MnTi2O4 in Pnnm; r2SCAN; formation energy from the elements -2.83 eV per atom
monoclinic C₁₂H₁₆CaK₂N₁₂O₁₆ in C2/m, v_O defect, Wyckoff position 4h (0, 0.39, 0.5); r²SCAN+rVV10 with HSE06 band edges (remark: further charges may be stable); zero-phonon energy for electron capture at a centre of charge +1 4.72 eV; reorganization energy for electron capture by the q = +1 defect 2.72 eV; mean phonon energy of the q → q − 1 electron-capture transition with q = +1 111 meV; Huang–Rhys factor (lower bound) for electron capture in the +1 charge state 24.6; classical energy barrier to non-radiative electron capture by the defect in charge state +1 0.37 eV; photoluminescence peak energy for radiative recombination of a conduction-band electron with the defect in charge state +1 2.00 eV
trigonal ytterbium zinc arsenide YbZn₂As₂ in P3̄m1, conduction electrons; HSE06 + spin-orbit coupling; thermopower S with 1e+18 carriers/cm³ at 600 K -531 μV K⁻¹; thermopower S with 1e+19 carriers/cm³ at 600 K -372 μV K⁻¹; thermopower S with 1e+20 carriers/cm³ at 600 K -188 μV K⁻¹; thermopower S with 1e+21 carriers/cm³ at 600 K -62 μV K⁻¹
monoclinic SnRbBr₂F in P2₁/m; r2SCAN; electronic band gap at the r2SCAN level without SOC 3.16 eV
Cu5AsBr12 in C2/m; r²SCAN+U+rVV10; energy above the hull (EAH) 29 meV/atom; D_calc 4.98 g cm⁻³
Sc2GeTe4 in C2/m; HSE06; computed E_gap 0.84 eV
triclinic MnCPH₆Cl₃ in P1; r²SCAN+rVV10; energy above the hull (EAH) 0.0 meV/atom; atomization energy per atom 3.39 eV per atom; D_calc 2.04 g cm⁻³
wurtzite AlN in P63mc, interstitial W, in the growth that favours it most; r²SCAN with HSE06 band edges (remark: further charges may be stable); formation energy in the +3 charge state with the Fermi level at the valence band maximum 2.74 eV; formation energy in the +2 charge state with the Fermi level at the valence band maximum 4.95 eV; formation energy in the +1 charge state with the Fermi level at the valence band maximum 7.96 eV; formation energy in the 0 charge state with the Fermi level at the valence band maximum 11.89 eV
Sc4BiAsTe2 in P2/m; r2SCAN; single-crystal elastic constant C46 16.0 GPa
tetragonal cuprous fluoride (CuF) in I4/mmm; r2SCAN; computed E_gap 1.06 eV
amorphous Si0.8La0.2O1.9 on monolayer MoTe2; dielectric-dependent PBE0 (remark: a learned potential made the glass; this method failed its lab check); computed Eg of the dielectric 8.169 eV
Am2(CO3)2(C2O4)·2H2O in Amm2; r2SCAN; energy above the hull (EAH) 0.0 meV/atom; atomization energy per atom 5.33 eV per atom; D_calc 3.99 g cm⁻³; ΔEf with SOC -1.773 eV per atom
tetragonal Sr-Y-In compound SrYIn in P4/nmm; r2SCAN; ε2^inter(0.5 eV) 19; ε2^inter(0.75 eV) 17; ε2^inter(1 eV) 27; ε2^inter(1.25 eV) 18; ε2^inter(1.5 eV) 13; ε2^inter(2 eV) 11
Al4SiC4 in P63mc; SevenNet-l3i5 (machine-learned potential); mean atomic volume 11.4 Å^3/atom [experiment: volume = 11.20 Å³/atom (298 K, diffraction)]
hexagonal Sr-Zn-Sn compound Sr₂Zn₆Sn₃ in P6̄2m; r2SCAN; nearest-neighbour Zn–Zn distance 2.49 Å; Zn–Sn nearest-neighbor distance 2.69 Å; Sr–Sn nearest-neighbor distance 3.42 Å
ZrCuIn2 in P4/mmm; r2SCAN; modulus of rigidity 57.5 GPa; E-modulus 145 GPa; ν 0.26; D_calc 8.23 g cm⁻³; bulk modulus of elasticity 102 GPa; universal elastic anisotropy (AU) 0.15
rhombohedral SnNa₂TeO₆ in R3, under uniaxial strain of -2% in the [0001] direction; MACE-MPA-0 (machine-learned potential); mean atomic volume 13.4 Å^3/atom [experiment: unstrained SnNa2TeO6 (P21/c): volume = 11.35 Å³/atom (diffraction)]
orthorhombic zirconium copper phosphide Zr₂CuP in Amm2; r2SCAN; Cu-site Vzz 3.07 ×10²¹ V/m²; Cu-site field-gradient asymmetry parameter 0.33; unsigned quadrupole coupling constant (QCC) of Cu 16.3 MHz; Cu NQR frequency ν_NQR (highest line) 8.32 MHz; P-site Vzz -1.42 ×10²¹ V/m²; P-site field-gradient asymmetry parameter 0.87
β-germanium(IV) selenide, Seᵢ defect; r²SCAN+rVV10 with HSE06 band edges (remark: further charges may be stable); zero-phonon energy for electron capture at a centre of charge +2 2.16 eV; reorganization energy for electron capture by the q = +2 defect 0.77 eV; photoluminescence peak energy for radiative recombination of a conduction-band electron with the defect in charge state +2 1.39 eV; emission FWHM at 300 K for electron capture in charge state +2 0.47 eV
triclinic C₉H₁₀N₃O₉Sm in P1̄; HSE06 (remark: 4f levels left out); computed E_gap 4.28 eV
Ta10Ge6C in P-31m; r2SCAN; plasma frequency ωp 3.40 eV; root-mean-square Fermi velocity 3.84 ×10⁵ m/s; ρ0 × λ 17.4 ×10⁻¹⁶ Ω m²; minimum plasma frequency 3.29 eV; highest plasma frequency ωp in any direction 3.62 eV; ρ0λ along the best axis 15.9 ×10⁻¹⁶ Ω m²
melt-quenched amorphous Al₂O₃-HfO₂-Nb₂O₅ (molar ratio 46:38.7:15.3); r²SCAN with HSE06's shift (remark: a learned potential made the glass); computed Tauc-plot optical bandgap 4.395 eV; refractive index at 633 nm 1.923
NbP2S8 in P-4n2, (101) surface, ending in half a plane of S over P, from the bulk band edges; HSE06; surface electron affinity 3.73 eV
trigonal ordered Zr₁.₅Ti₀.₅BiSb in P3m1; HSE06; lowest Γ-point phonon frequency excluding acoustic modes (imaginary reported as negative) 69.87 cm⁻¹